Computed values

compound	symmetry	case	method	remark	result	measured
CdAg₂SiS₄	Pmn2₁	vacant silicon site	r²SCAN with HSE06 band edges	further charges may be stable	emission FWHM at 300 K for hole capture in charge state -2 0.29 eV	-
FeCsS₂	Immm	-	r²SCAN+rVV10	-	electron DOS effective mass 6.7 m0; effective density of states for electrons at T = 300 K 4.3e+20 per cm³; spacing of the two lowest conduction bands in the spin channel of the CBM 0.01 eV; mh* 1.5 m0; density of states effective mass of holes 3.4 m0; valence band effective density of states Nv at 300 K 1.6e+20 per cm³	-
Ag₄PtPd₃	Immm	-	r2SCAN	-	ρλ along the worst axis 15.0 ×10⁻¹⁶ Ω m²	-
Ta	Cccm	-	PET-MAD-S 1.6 (machine-learned potential)	-	V/N 18.3 A^3/atom	Ta (P-421m): volume = 18.44 Å³/atom (295 K, diffraction)
C₆H₃OP	Pnma	-	r2SCAN	-	r2SCAN Eg w/o SOC 3.84 eV	-
ScRu deposited on ZnO(0001̄)	-	-	r2SCAN	-	interfacial energy -2.83 J m-2	-
Mg3Y4Al	P4/mmm	-	HISS	-	calculated band gap 0.00 eV	-
Ir₂VMo	P4/mmm	same cell size and shape as NbVIr₂	PBEsol	-	product of resistivity and electron mean free path in the ab plane 5.244 10⁻¹⁶ Ω m²; product of resistivity and electron mean free path along the c direction 9.773 10⁻¹⁶ Ω m²	-